First-principles data

hexagonal LaBeSi in P6₃/mmc, no. 194 by DFT (r2SCAN) -> cell volume per atom 20.5 Å³/atom
monoclinic HgAuSCl in P2₁/m, no. 11 by hybrid DFT (HSE06) -> calculated smallest direct gap 3.83 eV
monoclinic FeSc₂CrN₄ in C2, no. 5 by HSE06+D3 -> maximum local magnetic moment 3.83 Bohr magnetons, μ_0M_s 0.00 T
rhombohedral Ba₃Mn₂O₈ in R-3m, no. 166 by DFT (r2SCAN) -> volumetric mass density 5.34 g cm⁻³, E_hull (compound itself excluded from the hull) -63 meV atom⁻¹, cohesive energy of the solid 5.28 eV atom⁻¹ [observed: density = 5.25 g/cm³]
trigonal BiPd₂Te₃ in P3m1, no. 156 by r²SCAN+rVV10 -> volumetric mass density 8.95 g cm⁻³, E_hull (compound itself excluded from the hull) 27 meV atom⁻¹, cohesive energy of the solid 3.49 eV atom⁻¹, N(E_F) 0.38 per eV per atom
LiBaSb in P63/mmc by DFT-PBEsol -> calculated VBM–CBM gap 0.56 eV
hexagonal LaPdHg in P-62m, no. 189 by DFT (r2SCAN) -> volumetric mass density 10.38 g cm⁻³, E_hull (compound itself excluded from the hull) -20 meV atom⁻¹, cohesive energy of the solid 3.62 eV atom⁻¹, N(E_F) 0.70 per eV per atom
zinc-blende SnC by vdW-DF-cx -> longitudinal sound velocity v_l (polycrystalline) 5.811 km s⁻¹, speed of sound (shear waves, polycrystal) 3.491 km s⁻¹, Debye temperature from elastic wave velocities 451.4 K
γ-CuBr in F-43m, no. 216 by DFT-PBEsol -> bulk modulus B_0 55 GPa [observed: bulk modulus = 36.6 GPa (powder, high-pressure neutron diffraction)]
cubic Sc₄SeN₃ in Pm-3m, no. 221 by DFT (r2SCAN) (remark: doubtful: it includes the strain energy of another functional's geometry) -> excess enthalpy over a mechanical mixture of Fm-3m ScSe and Fm-3m ScN 455.8 meV atom⁻¹
trigonal MgCdZnO₃ in P3m1, no. 156 by DFT-PBE -> cell volume per atom 13.7 Å³/atom
cubic La₃Sn in Pm-3m, no. 221, element: La by DFT-PBE -> electric field gradient V_zz at the La site 12.40 10²¹ V/m², EFG asymmetry parameter η at La 0.00, magnitude of eQV_zz/h for ¹³⁹La 61.75 MHz, frequency of the ¹³⁹La ±5/2 ↔ ±7/2 NQR transition 13.23 MHz
trigonal TaNbC in P3m1, no. 156, SL with (m, n) = (1, 1) by AM05 -> D(E) averaged from about 0.4 eV below to about 0.4 eV above E_F 0.385 states/eV per atom, directionally averaged bare plasma frequency 3.033 eV, basal-plane Drude plasma energy ħω_p 2.970 eV, intraband plasma frequency ω_p (E ∥ c) 3.154 eV, product of resistivity and electron mean free path, averaged over directions 26.60 10⁻¹⁶ Ω m², resistivity–mean free path product in the basal plane 27.37 10⁻¹⁶ Ω m²
ZrTaCN in P4/mmm by PET-OMAD-S (machine-learned potential) -> cell volume per atom 11.4 Å³/atom
triclinic MnCrF₆ in P-1, no. 2 by DFT (r2SCAN) -> volumetric mass density 3.88 g cm⁻³, E_hull (compound itself excluded from the hull) 28 meV atom⁻¹, cohesive energy of the solid 4.44 eV atom⁻¹
orthorhombic Be₂CoO₃ in Cmc2₁, no. 36, double counting: following, kelvin: 600 by PBEsol+DMFT at 600 K -> magnetic-ion share of the DMFT DOS at the gap edge where that share is smaller (0 if gapless or if a wide band sets the gap) 83 %, DMFT average long-lived local moment per Co atom 2.9 Bohr magnetons
cubic Zn₄Se₃S in P-43m, no. 215 by DFT-PBEsol -> volumetric mass density 5.102 g cm⁻³, mean NN distance 2.379 Å, a 5.569 Å, Se–neighbour distance averaged over the 4 closest atoms 2.434 Å, S–neighbour distance averaged over the 4 closest atoms 2.346 Å
cubic CoV₂O₄ in Fd-3m, no. 227 by DFT (r2SCAN) -> ΔE_f -2.26 eV atom⁻¹
orthorhombic Sr₂PdH₄ in Pnma, no. 62 by r²SCANh -> net spin moment 0.00 μB per atom
monoclinic KScSi₂O₅(OH)₂ in P2₁, no. 4 by r²SCAN+rVV10 -> cell volume per atom 12.1 Å³/atom
monoclinic CoTi₂Se₄ in C2/m, no. 12, double counting: fixed, kelvin: 600 by PBEsol+DMFT at 600 K with a fixed double counting, paramagnetic -> DMFT-calculated electronic gap of the paramagnet 0.0 eV, largest screened local moment along one axis from paramagnetic DMFT 1.6 Bohr magnetons, maximum DMFT instantaneous local moment √⟨m_z²⟩ 1.82 Bohr magnetons
trigonal GaBNP in P3m1, no. 156, +1.5% (0001) biaxial strain by DFT (r2SCAN) -> calculated minimum direct band gap 0.678 eV
Chevrel phase CdMo₆Se₈ by DFT (r2SCAN) -> ΔE_f -0.60 eV atom⁻¹
tetragonal YOI in P4/nmm, no. 129 by DD-r²SCANH with spin-orbit coupling -> calculated VBM–CBM gap 5.06 eV